Computed values

HSE06 hybrid DFT predicts that CaBiVO₅ (Pbca) has a calculated E_g^dir of 4.68 eV, a calculated band gap with SOC of 4.38 eV and a calculated spin-orbit-corrected direct band-gap energy of 4.43 eV.
r2SCAN+U gives HgMnO₃ (P1̄) an electron effective mass of 0.94 m_0.
r2SCAN meta-GGA predicts that ZnGa4Al (C2/c) has a zz component of the Zn electric-field-gradient tensor in its principal axis system of 3.97 ×10²¹ V/m², a η of the EFG at Zn of 0.49, an absolute value of eQV_zz/h at the zinc nucleus of 11.7 MHz, a highest NQR transition frequency for Zn of 3.37 MHz, a zz component of the Al electric-field-gradient tensor in its principal axis system of 1.02 ×10²¹ V/m² and a η of the EFG at Al of 0.52.
r2SCAN+U gives Fe₅O₂F₈ (P2₁) an elastic constant C44 of 73.5 GPa, an elastic constant C55 of 38.4 GPa, an elastic constant C66 of 57.6 GPa, an elastic constant C15 of 10.0 GPa, an elastic constant C25 of -4.7 GPa and an elastic constant C35 of 14.3 GPa.
HSE06 hybrid DFT gives NaLiPbGeCl₆ (R3) a calculated energy band gap of 4.7 eV.
r2SCAN+rVV10 shifted to the HSE06 gap gives CsKLiBr₃ (Cmcm) a refractive index in the long-wavelength limit of 1.64, a high-frequency dielectric constant of 2.69, an index of refraction at 589 nm of 1.66, a long-wavelength birefringence of 0.004, a birefringence Δn at 589 nm of 0.004 and a constringence of 39.
r2SCAN + spin-orbit coupling gives SrCaTe₂ (R3̄m) a split-off energy Δ_so of 0.86 eV, a hole-band spin splitting of 0.00 meV, a VB spin-splitting coefficient α of 0.00 eV Å, a spin splitting of the conduction band of 0.00 meV and a conduction-band spin-splitting constant α of 0.00 eV Å.
r2SCAN meta-GGA gives a (010)-oriented ZrMo₂N₄ surface (Cc) a γ_surf of 2.8 J m-2.
r2SCAN+rVV10 with HSE06 band edges gives MoSe₂(0001) deposited on CdZnTe₂(100) [zincblende (110)] a valence band offset of MoSe₂ with respect to CdZnTe₂ of -0.03 eV and a conduction band offset of MoSe₂ with respect to CdZnTe₂ of -0.16 eV.
r2SCAN+rVV10 gives melt-quenched amorphous Al₀.₆La₀.₄O₀.₆₈₉N₀.₅₄₁ (remark: a learned potential made the glass) a c_v (harmonic, 500 K) of 0.537 J g⁻¹ K⁻¹ and a c_v (harmonic, 600 K) of 0.558 J g⁻¹ K⁻¹.
PBEsol on HSE06 bands + spin-orbit coupling predicts that CaAgSb (P6₃mc) has a one-third of the trace of the electron mobility tensor at room temperature of 147.3 cm2/V·s, a 300 K electron mobility parallel to the basal plane of 181.9 cm2/V·s, an electron mobility (∥ c, 300 K) of 78.19 cm2/V·s, a directionally averaged hole mobility at room temperature of 875.1 cm2/V·s, a 300 K ab-plane hole mobility μ_h of 855.5 cm2/V·s and a c-axis hole mobility at room temperature of 914.5 cm2/V·s. Experiment gives CaAgSb (Pnma) a hole mobility of 173 cm²/(V s) (polycrystal, 6e+19 carriers per cm³, 322 K, Hall mobility, van der Pauw Hall effect).
r2SCAN meta-GGA gives hexagonal MnNiGe (P63/mmc) a formation energy from the elements of -0.3 eV/atom.